Crystal	Symmetry	expt.	Method	Result
Ta4Nb5W	P4/mmm, No. 123	-	r²SCAN	energy above the ground-state hull 27 meV per atom; crystal binding energy relative to isolated atoms 7.20 eV atom⁻¹; N(EF) 1.24 per eV per atom; Sommerfeld constant without mass enhancement 29.3 mJ/(mol K²); density 12.81 g/cm³; formation energy with SOC 0.001 eV atom⁻¹
IrPd2Ga2	Cmmm, No. 65	-	r²SCAN	energy above the ground-state hull 83 meV per atom; crystal binding energy relative to isolated atoms 4.68 eV atom⁻¹; N(EF) 0.16 per eV per atom; Sommerfeld constant without mass enhancement 1.90 mJ/(mol K²); density 12.27 g/cm³; formation energy with SOC -0.466 eV atom⁻¹
Ba8Pd3Cu	R-3m, No. 166	-	r2SCAN+rVV10	energy above the ground-state hull 27 meV per atom; crystal binding energy relative to isolated atoms 3.23 eV atom⁻¹; N(EF) 0.64 per eV per atom; Sommerfeld constant without mass enhancement 18.2 mJ/(mol K²); density 4.61 g/cm³
FeBe5	F-43m, No. 216	FeBe5 (phase not stated): density 3.289 g/cm³ (X-ray density)	r²SCAN	energy above the ground-state hull 77 meV per atom; N(EF) 0.33 per eV per atom; Sommerfeld constant without mass enhancement 4.68 mJ/(mol K²); density 3.31 g/cm³
Y6Si2BiSe3	C2/m, No. 12	-	r2SCAN+rVV10	energy above the ground-state hull 44 meV per atom; crystal binding energy relative to isolated atoms 5.42 eV atom⁻¹; N(EF) 0.19 per eV per atom; Sommerfeld constant without mass enhancement 5.4 mJ/(mol K²); density 5.59 g/cm³; formation energy with SOC -1.551 eV atom⁻¹
CeEuB8	Cmmm	-	r²SCAN	energy above the ground-state hull 0.0 meV per atom; crystal binding energy relative to isolated atoms 6.17 eV atom⁻¹; N(EF) 0.31 per eV per atom; Sommerfeld constant without mass enhancement 7.2 mJ/(mol K²); density 5.95 g/cm³
YMnIrSi2	I-4m2, No. 119	-	r²SCAN	energy above the ground-state hull 0.0 meV per atom; crystal binding energy relative to isolated atoms 5.72 eV atom⁻¹; N(EF) 0.30 per eV per atom; Sommerfeld constant without mass enhancement 3.60 mJ/(mol K²); density 7.98 g/cm³; formation energy with SOC -0.951 eV atom⁻¹
Y2MoMnSi2C	Cm, No. 8	-	r²SCAN	energy above the ground-state hull 21 meV per atom; crystal binding energy relative to isolated atoms 5.50 eV atom⁻¹; N(EF) 0.43 per eV per atom; Sommerfeld constant without mass enhancement 7.07 mJ/(mol K²); density 5.55 g/cm³
Cu2Au2Si	Fmm2, No. 42	-	r²SCAN	energy above the ground-state hull 58 meV per atom; crystal binding energy relative to isolated atoms 3.85 eV atom⁻¹; N(EF) 0.14 per eV per atom; Sommerfeld constant without mass enhancement 1.65 mJ/(mol K²); density 11.84 g/cm³; formation energy with SOC -0.001 eV atom⁻¹
Y4MgZn2Ga	R-3m, No. 166	-	r²SCAN	energy above the ground-state hull 36 meV per atom; crystal binding energy relative to isolated atoms 3.39 eV atom⁻¹; N(EF) 0.80 per eV per atom; Sommerfeld constant without mass enhancement 15.04 mJ/(mol K²); density 5.06 g/cm³
BaIrP	P2_13, No. 198	-	r²SCAN	energy above the ground-state hull 19 meV per atom; crystal binding energy relative to isolated atoms 5.27 eV atom⁻¹; N(EF) 0.28 per eV per atom; Sommerfeld constant without mass enhancement 2.01 mJ/(mol K²); density 8.72 g/cm³; formation energy with SOC -1.073 eV atom⁻¹
CrAs2	C2/m, No. 12	-	r²SCAN	energy above the ground-state hull 184 meV per atom; crystal binding energy relative to isolated atoms 3.17 eV atom⁻¹; N(EF) 0.34 per eV per atom; Sommerfeld constant without mass enhancement 2.40 mJ/(mol K²); density 6.75 g/cm³
CrIr4	I4/m, No. 87	-	r²SCAN	energy above the ground-state hull 58 meV per atom; crystal binding energy relative to isolated atoms 6.54 eV atom⁻¹; N(EF) 0.80 per eV per atom; Sommerfeld constant without mass enhancement 9.45 mJ/(mol K²); density 19.56 g/cm³; formation energy with SOC -0.154 eV atom⁻¹
TiPdCuIn	F-43m, No. 216	-	r²SCAN	energy above the ground-state hull 13 meV per atom; crystal binding energy relative to isolated atoms 4.17 eV atom⁻¹; N(EF) 0.48 per eV per atom; Sommerfeld constant without mass enhancement 4.52 mJ/(mol K²); density 8.80 g/cm³
Hf3Ni7Si4	C2/m	-	r²SCAN	energy above the ground-state hull 53 meV per atom; crystal binding energy relative to isolated atoms 5.77 eV atom⁻¹; N(EF) 0.62 per eV per atom; Sommerfeld constant without mass enhancement 20.3 mJ/(mol K²); density 9.64 g/cm³; formation energy with SOC -0.750 eV atom⁻¹
Y	R-3m, No. 166	Y (P63/mmc): Sommerfeld coefficient 8.2 mJ/(mol K²) (below 4 K, by heat capacity, on metal refined by electrotransport); Y (hcp, P63/mmc): density 4.48 g/cm³ (293 K); Y (hexagonal, P63/mmc): cohesive energy 424 kJ/mol (298 K, heat of sublimation)	r²SCAN	energy above the ground-state hull 17 meV per atom; crystal binding energy relative to isolated atoms 4.10 eV atom⁻¹; N(EF) 1.19 per eV per atom; Sommerfeld constant without mass enhancement 2.80 mJ/(mol K²); density 4.40 g/cm³
Pd5Sn	Cmmm, No. 65	-	r²SCAN	energy above the ground-state hull 6 meV per atom; crystal binding energy relative to isolated atoms 4.31 eV atom⁻¹; N(EF) 0.48 per eV per atom; Sommerfeld constant without mass enhancement 6.72 mJ/(mol K²); density 11.53 g/cm³; formation energy with SOC -0.344 eV atom⁻¹
PdAu5	Cmmm	-	r²SCAN	energy above the ground-state hull 0.0 meV per atom; crystal binding energy relative to isolated atoms 3.60 eV atom⁻¹; N(EF) 0.29 per eV per atom; Sommerfeld constant without mass enhancement 4.08 mJ/(mol K²); density 17.71 g/cm³; formation energy with SOC -0.070 eV atom⁻¹
Y3Mg2Zr2	Cmmm, No. 65	-	r²SCAN	energy above the ground-state hull 93 meV per atom; crystal binding energy relative to isolated atoms 3.85 eV atom⁻¹; N(EF) 0.72 per eV per atom; Sommerfeld constant without mass enhancement 11.90 mJ/(mol K²); density 4.29 g/cm³
BiCuSe3	C2/m, No. 12	-	r2SCAN+rVV10	energy above the ground-state hull 137 meV per atom; crystal binding energy relative to isolated atoms 3.12 eV atom⁻¹; N(EF) 0.31 per eV per atom; Sommerfeld constant without mass enhancement 3.65 mJ/(mol K²); density 6.35 g/cm³; formation energy with SOC -0.122 eV atom⁻¹
Sr6RhPt	P-31c	-	r²SCAN	energy above the ground-state hull 1 meV per atom; crystal binding energy relative to isolated atoms 3.11 eV atom⁻¹; N(EF) 0.59 per eV per atom; Sommerfeld constant without mass enhancement 11.20 mJ/(mol K²); density 4.10 g/cm³; formation energy with SOC -0.357 eV atom⁻¹
Sr	P6_3/mmc, No. 194	Sr (Fm-3m): Sommerfeld coefficient 3.6 mJ/(mol K²) (from the heat capacity); Sr (fcc, Fm-3m): cohesive energy 1.72 eV per atom; Sr (α, Fm-3m): density 2.6 g/cm³ (300 K)	r²SCAN	energy above the ground-state hull 0.0 meV per atom; crystal binding energy relative to isolated atoms 1.81 eV atom⁻¹; N(EF) 1.17 per eV per atom; Sommerfeld constant without mass enhancement 2.75 mJ/(mol K²); density 2.56 g/cm³
PrBe13	Fm-3c	density 3.076 g/cm³ (X-ray density)	r²SCAN	energy above the ground-state hull 0.0 meV per atom; N(EF) 0.19 per eV per atom; Sommerfeld constant without mass enhancement 6.2 mJ/(mol K²); density 3.10 g/cm³
CaY2Si6	P6/mmm, No. 191	-	r²SCAN	energy above the ground-state hull 93 meV per atom; crystal binding energy relative to isolated atoms 4.74 eV atom⁻¹; N(EF) 0.49 per eV per atom; Sommerfeld constant without mass enhancement 10.53 mJ/(mol K²); density 3.67 g/cm³
MnPd8Al2	C2/m, No. 12	-	r²SCAN	energy above the ground-state hull 24 meV per atom; crystal binding energy relative to isolated atoms 4.50 eV atom⁻¹; N(EF) 0.38 per eV per atom; Sommerfeld constant without mass enhancement 9.8 mJ/(mol K²); density 9.88 g/cm³
ScZrSn	P4/nmm, No. 129	-	r²SCAN	energy above the ground-state hull 1 meV per atom; crystal binding energy relative to isolated atoms 4.95 eV atom⁻¹; N(EF) 0.54 per eV per atom; Sommerfeld constant without mass enhancement 3.81 mJ/(mol K²); density 5.93 g/cm³; formation energy with SOC -0.627 eV atom⁻¹
Y5Ga2As	I4/mcm, No. 140	-	r²SCAN	energy above the ground-state hull 85 meV per atom; crystal binding energy relative to isolated atoms 4.42 eV atom⁻¹; N(EF) 0.65 per eV per atom; Sommerfeld constant without mass enhancement 12.32 mJ/(mol K²); density 5.45 g/cm³
Au2SbSe	Cm, No. 8	-	r²SCAN	energy above the ground-state hull 94 meV per atom; crystal binding energy relative to isolated atoms 3.02 eV atom⁻¹; N(EF) 0.27 per eV per atom; Sommerfeld constant without mass enhancement 2.56 mJ/(mol K²); density 10.19 g/cm³; formation energy with SOC -0.044 eV atom⁻¹
Zr2S3	P2_1/m, No. 11	Zr2S3 (cubic): density 4.29 g/cm³ (theoretical density)	r²SCAN	energy above the ground-state hull 53 meV per atom; crystal binding energy relative to isolated atoms 5.86 eV atom⁻¹; N(EF) 0.19 per eV per atom; Sommerfeld constant without mass enhancement 2.25 mJ/(mol K²); density 4.35 g/cm³
Ti3Co2Al3	P-62m	-	r²SCAN	energy above the ground-state hull 77 meV per atom; crystal binding energy relative to isolated atoms 4.73 eV atom⁻¹; N(EF) 0.41 per eV per atom; Sommerfeld constant without mass enhancement 7.68 mJ/(mol K²); density 4.86 g/cm³
U3Hf2ZrN6	C2/m	-	r²SCAN	energy above the ground-state hull 1 meV per atom; crystal binding energy relative to isolated atoms 7.08 eV atom⁻¹; N(EF) 0.35 per eV per atom; Sommerfeld constant without mass enhancement 10.0 mJ/(mol K²); density 13.09 g/cm³; formation energy with SOC -1.796 eV atom⁻¹
BaPdZnSn2	P4/nmm, No. 129	-	r²SCAN	energy above the ground-state hull 31 meV per atom; crystal binding energy relative to isolated atoms 3.45 eV atom⁻¹; N(EF) 0.40 per eV per atom; Sommerfeld constant without mass enhancement 4.75 mJ/(mol K²); density 7.27 g/cm³; formation energy with SOC -0.623 eV atom⁻¹